Crystal & Symmetry & Case & Method & Remark & Result & experiment \\
\hline
LaAu$_3$In$_4$ & P4/mmm & Pd$_{Au}$ center (5-fold site), 1 out of 12 & DFT-r2SCAN & - & substitution energy -0.16 eV & - \\
YIn3N4 & P-43m & - & PET-MAD-S 1.6 (machine-learned potential) & - & formation energy from the elements -0.47 eV atom⁻¹ & - \\
Pd$_{15}$ZnBi$_4$ & P4/mmm & - & DFT-r2SCAN & - & average imaginary part of the interband relative permittivity (800–2500 nm) 39 & - \\
SrCm2O4 & Cmcm & - & DFT-r2SCAN & - & mean Bader atomic volume of strontium 16.9 Å3; mean atomic basin volume of curium from Bader analysis 17.5 Å3; mean Bader atomic volume of oxygen 15.3 Å3 & - \\
β-strontium carbodiimide & R$\bar{3}$m & H$_{i}$ center & r2SCAN with HSE06 band edges & - & (+1/-1) thermodynamic transition level above the valence band edge 2.54 eV; (+1/-1) thermodynamic transition level below the conduction band edge 1.84 eV & - \\
chalcopyrite cadmium germanium diphosphide & I$\bar{4}$2d & - & r2SCAN-L & - & mean atomic volume 22.6 Å3/atom & volume = 22.15 Å³/atom (diffraction) \\
ordered In$_{1.5}$Ga$_{0.5}$O$_3$ & Ia$\bar{3}$ & V$_{O}$ center & r2SCAN with HSE06 band edges & further charges may be stable & zero-phonon energy for hole capture at a centre of charge +1 2.43 eV; relaxation energy for hole capture in charge state +1 0.75 eV; average phonon energy for hole capture in charge state +1 42 meV; S (Huang–Rhys, lower bound) for h⁺ capture at q = +1 17.8; classical barrier ΔE$_b$ for non-radiative hole capture in the +1 charge state 0.93 eV; peak emission energy E$_{em}$ for hole capture at charge +1 (if radiative) 1.67 eV & - \\
elemental tantalum (Ta) & Im$\bar{3}$m & +1.12% [001]/[110] shear strain & DFT-HSE06 & - & computed band gap 0.00 eV & unstrained Ta (Im-3m): band gap = 0 eV (a metal, no gap) \\
ditin trisulfide (Sn$_2$S$_3$) & P2$_1$/m & electrons in the conduction band & r2SCAN + SOC & The undoped crystal's own electrons and holes change the coefficient by 10 μV/K or more up to 10¹⁸ per cm³ at 600 K and up to 10¹⁹ at 900 K, and the second set's often at heavier doping and lower temperature too. Those values hang on the gap, and on giving electrons and holes the same relaxation time. r2SCAN usually makes a gap too narrow. HSE06 gives these bands a gap of 0.95 eV & (PF/τ)_max (300 K) 12 ×10¹⁰ W/(m K² s); (PF/τ)_max (600 K) 38 ×10¹⁰ W/(m K² s); (PF/τ)_max (900 K) 62 ×10¹⁰ W/(m K² s) & - \\
Y3InC & Pm-3m & holes & r2SCAN + SOC & The undoped crystal's own electrons and holes change the coefficient by 10 μV/K or more up to 10²⁰ per cm³ at 300 K, up to 10²⁰ at 600 K and up to 10²¹ at 900 K, and the second set's often at heavier doping and lower temperature too. Those values, of which some even have their sign reversed, hang on the overlap, and on giving electrons and holes the same relaxation time. r2SCAN can close a real gap. HSE06 gives these bands no gap & (PF/τ)_max (300 K) 9.0 ×10¹⁰ W/(m K² s); (PF/τ)_max (600 K) 24 ×10¹⁰ W/(m K² s); (PF/τ)_max (900 K) 31 ×10¹⁰ W/(m K² s) & - \\
α-Ga$_4$GeO$_8$ & - & - & DFT-r2SCAN & - & average net Bader charge per Ga atom 1.99 e; average net Bader charge per Ge atom 2.55 e; average net Bader charge per O atom -1.32 e & - \\
In$_5$CuSe$_6$S$_2$ & R3m & - & PET-MAD-S 1.6 (machine-learned potential) & - & bulk elastic modulus 63 GPa & - \\
LaPd$_3$Ge & Cmcm & - & DFT-r2SCAN & - & real part of the dielectric function at 633 nm -1.6; imaginary part of the dielectric constant at a wavelength of 633 nm 16 & - \\
Ta$_3$W on top of a-HfO$_2$ & - & - & r2SCAN with HSE06 band edges & a learned potential made the glass; doubtful & φ$_{Bp}$ 4.139 eV & - \\
ordered Ta$_{1.5}$Nb$_{1.5}$Co$_2$Cu & I4/mmm & - & MACE-MPA-0 (machine-learned potential) & - & formation energy from the elements -0.04 eV atom⁻¹ & - \\
La$_2$MgCu$_3$ & P$\bar{3}$m1 & - & DFT-r2SCAN & - & hyperbolic window width 0.00 eV; average imaginary part of the interband relative permittivity (800–2500 nm) 40 & - \\
ordered Si$_{0.5}$Ge$_{0.3}$Sn$_{0.2}$ & R3m & at a pressure of 4 GPa & DFT-r2SCAN & - & mean atomic volume 22.5 Å3/atom & - \\
InGaO3 & R-3 & - & DFT-r2SCAN & - & linear pressure coefficient of E$_g$ 41.2 meV/GPa; computed bandgap volume deformation potential α$_V$ -8.26 eV; computed hydrostatic deformation potential of the lowest direct gap (dE/d ln V) -8.14 eV; inverse volume compressibility 200 GPa & - \\
SrAlTaO$_5$ & C2/c & at a temperature of 300 K & DFT-r2SCAN & - & lattice thermal conductivity 4.5 W m-1 K-1; lattice contribution to thermal conductivity in the isotopically pure limit 4.5 W m-1 K-1; polycrystalline lattice thermal conductivity (100 nm grain size) 3.2 W m-1 K-1; lattice thermal diffusivity 1.9 mm²/s; C$_V$/V 2.30 MJ/(m³ K); heat-capacity-weighted phonon–phonon linewidth in per cent of frequency 2.3 & - \\
amorphous 65SnO$_2$-22ZnO-13WO$_3$ (mol%) & - & - & r2SCAN+rVV10 & a learned potential made the glass & specific mass 6.51 g/cm^3 & - \\
MgZrPd2Ag2In2 & P-4m2 & - & DFT-r2SCAN & - & principal component of the electric field gradient at the magnesium site 0.12 ×10²¹ V/m²; Mg-site field-gradient asymmetry parameter 0.00; magnitude of the Mg quadrupole coupling constant 0.587 MHz; max. NQR freq. (Mg) 0.176 MHz; principal component of the electric field gradient at the zirconium site -2.17 ×10²¹ V/m²; Zr-site field-gradient asymmetry parameter 0.00 & - \\
GeSi2 & I41/amd & +2.4% biaxial strain in the (001) plane & DFT-r2SCAN & - & strain energy per atom 12.18 meV per atom; average of the two in-plane principal stresses (tension taken as positive) 3.866 GPa & - \\
NH$_4$CsF$_2$ & Pnma & - & DFT-r2SCAN & without LO-TO splitting & highest phonon wavenumber at q = 0 (without LO–TO splitting) 3253 cm-1 & - \\
ordered Ga$_{0.5}$Al$_{1.5}$O$_3$ & R$\bar{3}$ & XPS O 1s signal, reference: IrO2, in space group 136 & DFT-r2SCAN & - & electron binding energy with the valence band edge E$_v$ taken as zero 528.61 eV; core-level binding energy shift -1.39 eV; initial-state term of the binding energy shift ΔE$_B$ -3.91 eV; final-state contribution to the core-level shift 2.52 eV & - \\
Ag$_2$CdSnTeS$_2$Se & Cm & - & SOGGA & - & formation energy from the elements -0.24 eV atom⁻¹ & - \\
YbFe$_4$Sb$_{12}$ & Im$\bar{3}$ & - & DFT-r2SCAN & - & nearest-neighbour Fe–Sb distance 2.56 angstrom; nearest-neighbour Yb–Sb distance 3.41 angstrom & - \\
ordered Ba$_{0.5}$Sr$_{0.5}$La$_2$ZnO$_5$ & I422 & - & DFT-r2SCAN & without LO-TO splitting & highest phonon wavenumber at q = 0 (without LO–TO splitting) 633 cm-1 & - \\
ordered W$_{0.5}$Mo$_{0.5}$ & Fd$\bar{3}$m & - & DFT-r2SCAN & - & ħω_max 32 meV & - \\
Sr$_2$Ag$_3$AlGe$_4$ & P$\bar{4}$m2 & - & DFT-r2SCAN & - & average net Bader charge per Sr atom 1.41 e; average net Bader charge per Ag atom -0.45 e; average net Bader charge per Al atom 1.45 e; average net Bader charge per Ge atom -0.73 e & - \\
Te$_2$Se (11$\bar{2}$0) surface & R3m & outermost layer Te$_2$Se, subsurface Te$_2$Se & r2SCAN+rVV10 & - & displacement of surface selenium atoms away from the middle of the slab -0.09 angstrom & - \\
TlDySe2 & R-3m & Tl vacancy, in the growth that favours it most & r2SCAN+rVV10 with HSE06 band edges & - & E$_f$(q = 0, E$_F$ = E$_{VBM}$) 0.22 eV; E$_f$(q = -1, E$_F$ = E$_{VBM}$) 0.23 eV & - \\
Ba$_2$AuPaTe$_5$ & Cmc2$_1$ & - & r2SCAN+rVV10 & - & mean atomic volume 34.6 Å3/atom & - \\